DFT results

| formula | space group | case | method | remark | result | experiment |
|---|---|---|---|---|---|---|
| copper(I) oxide (Cu2O) | Pn-3m | Zn(i) migration, cuprite, q=0 | DFT (r2SCAN) | - | Em (3D) 0.69 eV | - |
| barium manganese zirconium oxide Ba3Mn2ZrO9 | P63/mmc | - | r2SCAN+U and HSE06 | - | clamped-ion dielectric permittivity ε(∞) 4.97; ε_ion 17.3; n 2.23; Δn 0.147; electronic zero-frequency reflectivity R(0) 0.145; electronic polarizability 27.2 Å³ per formula unit | - |
| ScV2 | I4/mmm | - | DFT (r2SCAN) | - | largest local spin moment inside an integration sphere 1.50 μB | - |
| zinc iron aluminum oxide ZnFeAlO4 | Imma | - | r2SCAN+U | - | convex hull distance ΔE_hull 13 meV atom⁻¹; volumetric mass density 4.99 g/cm³ | - |
| C10H30N4NiO6 | P-1 | - | r2SCAN+rVV10 | - | convex hull distance ΔE_hull 59 meV atom⁻¹; energy of cohesion 4.17 eV atom⁻¹; volumetric mass density 1.52 g/cm³ | - |
| ZrAgGe2 | P4/nmm | - | DFT-PBEsol | - | calculated energy gap 0.00 eV | - |
| intermetallic Li4Tl3Sn | I4/mmm | - | DFT (r2SCAN) | - | DOS(EF) (with SOC) 0.20 per eV per atom | - |
| strontium calcium tin telluride SrCa2Sn3Te6 | C2/m | - | r2SCAN+rVV10 | - | E_form -1.07 eV atom⁻¹ | - |
| intermetallic La8AuAl2 | C2/m | - | DFT (r2SCAN) | - | Im ε_inter at ħω = 3 eV 9.6; Im ε_inter at ħω = 5 eV 5.1 | - |
| Gd3Mg3TlIn2 | P-62m | - | DFT (r2SCAN) | - | mean atoms-in-molecules (AIM) charge on Gd 1.34 e; mean atoms-in-molecules (AIM) charge on Mg 1.34 e; mean atoms-in-molecules (AIM) charge on Tl -2.94 e; mean atoms-in-molecules (AIM) charge on In -2.55 e | - |
| CaLaFeSbO6 | P1 | - | r2SCAN+U | - | elastic tensor component C45 -1.8 GPa; elastic tensor component C46 3.2 GPa; elastic tensor component C56 1.9 GPa | - |
| AcSc(BO3)2 | R-3 | - | DFT (r2SCAN) | - | convex hull distance ΔE_hull 9 meV atom⁻¹; energy of cohesion 7.01 eV atom⁻¹; volumetric mass density 5.27 g/cm³; DFT+SOC formation energy -3.310 eV atom⁻¹ | - |
| HfZrO4 | Pc | Ga on Hf's site next to Si on Hf's site, an ordered alloy | hybrid DFT (HSE06) | some electrons of Ga_Hf–Si_Hf(-3) may be the host's own; some electrons of Si_Hf(-2) may be the host's own | pairing energy (energy released on pairing) for (Ga(Hf)–Si(Hf))^{3-} formed from Ga(Hf)^{-} + Si(Hf)^{2-} 0.20 eV | - |
| amorphous Zr66Al21Ta13 oxide | - | - | r2SCAN+rVV10 | a learned potential made the glass | gravimetric density 5.676 g/cm³; Young's modulus of elasticity 147.725 GPa; mean coordination of the cations 6.160; mean bond distance 2.070 Å; energy of formation -3.492 eV atom⁻¹ | - |
| intermetallic Hf2NiPd | C2/m | - | DFT (r2SCAN) | - | elastic tensor component C44 48.6 GPa; elastic tensor component C55 53.0 GPa; elastic tensor component C66 41.0 GPa; elastic tensor component C15 -4.1 GPa; elastic tensor component C25 -7.9 GPa; elastic tensor component C35 10.1 GPa | - |
| Pb(001) on HfO2(101) (tetragonal zirconia structure) | - | - | r2SCAN+rVV10 with HSE06 band edges | - | electron injection barrier 2.16 eV | - |
| bismuth oxyselenide (Bi2O2Se) | I4/mmm | - | DFT (r2SCAN) | - | CBM effective mass 0.20 m₀ | electron mass = 0.37 m_e (along c) |
| yttrium nickel lithium silicide YNiLiSi2 | I-4m2 | - | mBEEF | - | E_form -0.64 eV atom⁻¹ | - |
| intermetallic BaLaAg5Al5 | Pmmm | - | DFT (r2SCAN) | - | DOS at the Fermi level 0.38 per eV per atom | - |
| stibnite Sb2S3 | Pnma | Sn on Sb's site, site 4c at 0.35 0.25 0.97 | r2SCAN+rVV10 with HSE06 band edges | further charges may be stable | ZPL position for electron capture by a center of charge 0 1.27 eV; E_rel (e⁻ capture at q = 0) 0.45 eV; average phonon energy ⟨ħω⟩ for electron trapping at a defect of charge 0 24 meV; Huang–Rhys factor (lower bound) for electron capture in the 0 charge state 18.7; classical electron capture barrier for charge state 0 0.36 eV; PL band maximum ħω_max for radiative capture of a CBM electron in charge state 0 0.81 eV | - |
| Rh2O3(II)-type iron(III) oxide | - | - | hybrid DFT (HSE06) | - | calculated largest eigenvalue gap in the neighborhood of the Fermi level 2.221 eV; calculated energy of the lowest unoccupied state relative to the highest occupied state 2.221 eV; maximum site-projected spin moment 4.181 μB | Fe2O3 (α): band gap = 2.1 eV (approximate, n-type); Fe2O3 (α, corundum, R-3c): ordered moment = 5 μB (for Fe) |
| protactinium pentafluoride (PaF5) | I4/m | - | r2SCAN+rVV10 | - | nearest-neighbour Pa–F distance 2.05 Å | - |
| zirconium manganese germanide ZrMn2Ge2 | I4/mmm | - | DFT (r2SCAN) | - | average Bader volume of Zr 15.1 Å³; average Bader volume of Mn 12.6 Å³; average Bader volume of Ge 19.0 Å³ | - |
| uranium manganese germanide UMn2Ge2 | I4/mmm | - | DFT (r2SCAN) | - | density of states within about 0.2 eV of the Fermi energy 0.748 states/eV per atom; spin polarisation of the electronic states near the Fermi level -1.43 %; maximum site-projected spin moment 3.719 μB | - |
| Mg2MnCl6 | C2/m | sheet, 1 layer | r2SCAN+rVV10 | - | energy of cleavage 0.19 J m⁻² | - |
| intermetallic Mg3ZrRh2 | Amm2 | - | DFT (r2SCAN) | - | Im ε_inter at ħω = 0.5 eV 82; Im ε_inter at ħω = 0.75 eV 55; Im ε_inter at ħω = 1 eV 40; Im ε_inter at ħω = 1.25 eV 32; Im ε_inter at ħω = 1.5 eV 23; Im ε_inter at ħω = 2 eV 18 | - |
| strontium cobalt tantalum oxide Sr2CoTaO6 | Fm-3m | Li(Sr) center, at the allowed chemical potentials that minimize its formation energy | r2SCAN with HSE06 band edges | further charges may be stable | E_form at the VBM (q = -1) 3.79 eV | - |
| triiron aluminide (Fe3Al) | I4/mmm | - | DFT (r2SCAN) | - | density of states within about 0.2 eV of the Fermi energy 0.802 states/eV per atom; spin polarisation of the electronic states near the Fermi level -49.76 %; maximum site-projected spin moment 2.519 μB | Fe3Al (D03, Fm-3m): ordered moment = 1.46 μB (for Fe, 298 K, A site, neutron diffraction) |
| intermetallic Nb3VAu2 | P-1 | - | DFT (r2SCAN) | - | V/N 16.9 Å^3/atom | - |
| EuCu2SiS4 | I-42m | - | DFT (r2SCAN) | - | me* (DOS) 0.32 m₀; conduction-band effective DOS at 300 K 4.6e+18 per cm³; spacing of the two lowest conduction bands in the spin channel of the CBM 1.11 eV; energy separation to the opposite-spin conduction band minimum 0.15 eV; energy offset ΔE to the next same-spin valence band 0.00 eV; E_VBM − E_VBM(opposite spin) 0.72 eV | - |
| Ba2HfZrO6 | P4/mmm | - | DFT (r2SCAN) | - | a-axis lattice constant 5.918 Å; c lattice constant 4.184 Å; volumetric mass density 7.255 g/cm³; average nearest-neighbor distance 2.259 Å; shortest Zr–X distance (X in the first shell) 2.092 Å; longest Zr bond length in the first coordination shell 2.106 Å | - |
| lanthanum actinium nitride La5AcN6 | C2/m | - | DFT (r2SCAN) | - | electron effective mass at 2° from [101] 0.25 m₀; effective mass of electrons along the crystallographic b axis 0.26 m₀; electron effective mass at 2° from [10−1] 0.31 m₀ | - |